Simulation summary

ScAlN2 [P-4m2]
functional: DFT (LDA)
hole eff. mass (directional harmonic avg.): 1.846 m_0

AgCuGa₂Se₄ [I-4], biaxially strained by +2% in the (001) plane, cell otherwise fixed
functional: RPBE+D3
remark: doubtful: the gap is so narrow that the bands may be crossed or inverted
computed energy band gap: 0.11 eV

Pb₅O₄S [P2₁/m]
functional: hybrid DFT (HSE06)
computed minimum vertical gap between the valence and conduction bands: 2.61 eV

CaBC₅ [Amm2]
functional: r2SCAN, from the optical spectrum
plasma frequency of the conduction electrons: 4.44 eV

Si₆B₂As₄O₂₁ [P3], gap: G0W0
functional: the Bethe-Salpeter equation (on r2SCAN's bands)
lowest singlet exciton binding energy from the Bethe–Salpeter equation: 1.475 eV
first bright exciton energy above S1: 0.000 meV
energy of the first non-dark singlet exciton relative to the lowest singlet: 0.000 meV
total oscillator strength of the lowest bright exciton: 0.24 per nm³
f_osc (first bright exciton, optimal polarization): 0.4 per nm³
singlet–triplet energy gap ΔEST: 1227.7 meV

In₃AlO₆ [R3], [11-20], [0001] shear strain component = +1.5%
functional: DFT-PBE
computed energy band gap: 1.55 eV

CaTiO3 [R3c], temperature: 300
functional: Boltzmann equation in r2SCAN
average κL (r2SCAN, 300 K): 5.1 W/m·K
300 K lattice thermal conductivity (LTC) in the lowest-κ direction from r2SCAN Boltzmann transport calculations: 5.02 W/m·K
max-to-min anisotropy ratio of the phonon thermal conductivity at 300 K from r²SCAN BTE calculations: 1.06
average phonon linewidth-to-frequency ratio at 300 K from the Boltzmann transport equation with r2SCAN: 3.3 %
off-diagonal share of the lattice thermal conductivity at 300 K from r2SCAN Boltzmann transport: 16 %
measured: CaTiO3 (Pnma): thermal conductivity = 4.06 W/(m K) (polycrystal, 95.2% dense, 320 K, less the electrons' part, laser flash)

Ca₄Bi₂O [I4/mmm]
functional: r2SCAN+rVV10
enthalpy of formation: -1.76 eV/atom